| Crystal | Space group | Theory | Result | expt. |
|---|---|---|---|---|
| ZrPt2Au | I-4m2 | r2SCAN meta-GGA | formation energy relative to the convex hull 53 meV/atom; cohesive energy per atom 6.00 eV/atom; N(EF) 0.27 per eV per atom; bare Sommerfeld coefficient 2.56 mJ/(mol K²); crystallographic density Dx 16.7 g cm⁻³; formation energy per atom including spin-orbit coupling -0.867 eV/atom | - |
| Ca5Ge2Si | I4/mcm | r2SCAN meta-GGA | formation energy relative to the convex hull 33 meV/atom; cohesive energy per atom 3.52 eV/atom; N(EF) 0.21 per eV per atom; bare Sommerfeld coefficient 4.08 mJ/(mol K²); crystallographic density Dx 2.85 g cm⁻³ | - |
| MgRh2Si2 | I4/mmm | r2SCAN meta-GGA | formation energy relative to the convex hull 33 meV/atom; cohesive energy per atom 5.14 eV/atom; N(EF) 0.35 per eV per atom; bare Sommerfeld coefficient 4.10 mJ/(mol K²); crystallographic density Dx 6.12 g cm⁻³ | - |
| SrPd12P6 | R-3m | r2SCAN meta-GGA | formation energy relative to the convex hull 73 meV/atom; cohesive energy per atom 4.30 eV/atom; N(EF) 0.58 per eV per atom; bare Sommerfeld coefficient 25.8 mJ/(mol K²); crystallographic density Dx 8.31 g cm⁻³ | - |
| ScPtGaSi | C2/m | r2SCAN meta-GGA | formation energy relative to the convex hull 43 meV/atom; cohesive energy per atom 5.23 eV/atom; N(EF) 0.29 per eV per atom; bare Sommerfeld coefficient 2.72 mJ/(mol K²); crystallographic density Dx 8.66 g cm⁻³; formation energy per atom including spin-orbit coupling -0.923 eV/atom | - |
| Zr5CrSb2 | I4/mcm | r2SCAN meta-GGA | formation energy relative to the convex hull 33 meV/atom; cohesive energy per atom 5.16 eV/atom; N(EF) 0.75 per eV per atom; bare Sommerfeld coefficient 14.16 mJ/(mol K²); crystallographic density Dx 7.21 g cm⁻³; formation energy per atom including spin-orbit coupling -0.535 eV/atom | - |
| Ti2Ni2IrCuAl2 | P-4m2 | r2SCAN meta-GGA | formation energy relative to the convex hull 27 meV/atom; cohesive energy per atom 5.27 eV/atom; N(EF) 0.59 per eV per atom; bare Sommerfeld coefficient 11.20 mJ/(mol K²); crystallographic density Dx 8.20 g cm⁻³; formation energy per atom including spin-orbit coupling -0.653 eV/atom | - |
| CrCo6Ga5 | Cmmm | r2SCAN meta-GGA | formation energy relative to the convex hull 20 meV/atom; cohesive energy per atom 3.97 eV/atom; N(EF) 0.41 per eV per atom; bare Sommerfeld coefficient 11.5 mJ/(mol K²); crystallographic density Dx 8.96 g cm⁻³ | - |
| NbAs | Cmcm | r2SCAN meta-GGA | formation energy relative to the convex hull 86 meV/atom; cohesive energy per atom 5.36 eV/atom; N(EF) 0.41 per eV per atom; bare Sommerfeld coefficient 1.96 mJ/(mol K²); crystallographic density Dx 8.10 g cm⁻³ | NbAs (I41md): Sommerfeld coefficient 0.09 mJ/(mol K²) (below 7 K, by thermal relaxation calorimetry, on three single crystals together); NbAs (tetragonal, I41md): density 7.93 g/cm³ |
| V3MoRu2 | Cmmm | r2SCAN meta-GGA | formation energy relative to the convex hull 6 meV/atom; cohesive energy per atom 5.68 eV/atom; N(EF) 0.78 per eV per atom; bare Sommerfeld coefficient 10.98 mJ/(mol K²); crystallographic density Dx 9.16 g cm⁻³ | - |
| Mg4RuPtGe2 | P-6m2 | r2SCAN meta-GGA | formation energy relative to the convex hull 44 meV/atom; cohesive energy per atom 3.78 eV/atom; N(EF) 0.21 per eV per atom; bare Sommerfeld coefficient 3.92 mJ/(mol K²); crystallographic density Dx 6.36 g cm⁻³; formation energy per atom including spin-orbit coupling -0.455 eV/atom | - |
| Cu2OF2 | Ibam | r2SCAN meta-GGA | formation energy relative to the convex hull 213 meV/atom; cohesive energy per atom 3.68 eV/atom; N(EF) 0.29 per eV per atom; bare Sommerfeld coefficient 3.40 mJ/(mol K²); crystallographic density Dx 5.47 g cm⁻³ | - |
| NiV3S6 | P-1 | r2SCAN meta-GGA | formation energy relative to the convex hull 36 meV/atom; cohesive energy per atom 4.65 eV/atom; N(EF) 0.47 per eV per atom; bare Sommerfeld coefficient 11.0 mJ/(mol K²); crystallographic density Dx 4.02 g cm⁻³ | - |
| Mg8Pd2Zn | C2/m | r2SCAN meta-GGA | formation energy relative to the convex hull 30 meV/atom; cohesive energy per atom 2.43 eV/atom; N(EF) 0.31 per eV per atom; bare Sommerfeld coefficient 7.9 mJ/(mol K²); crystallographic density Dx 3.75 g cm⁻³ | - |
| Rb3Ce3InS8 | R-3m | r2SCAN+rVV10 | formation energy relative to the convex hull 55 meV/atom; cohesive energy per atom 4.67 eV/atom; N(EF) 0.99 per eV per atom; bare Sommerfeld coefficient 35.0 mJ/(mol K²); crystallographic density Dx 3.89 g cm⁻³ | - |
| Sr2Rh2Al | Immm | r2SCAN meta-GGA | formation energy relative to the convex hull 59 meV/atom; cohesive energy per atom 4.14 eV/atom; N(EF) 0.47 per eV per atom; bare Sommerfeld coefficient 5.55 mJ/(mol K²); crystallographic density Dx 5.87 g cm⁻³ | - |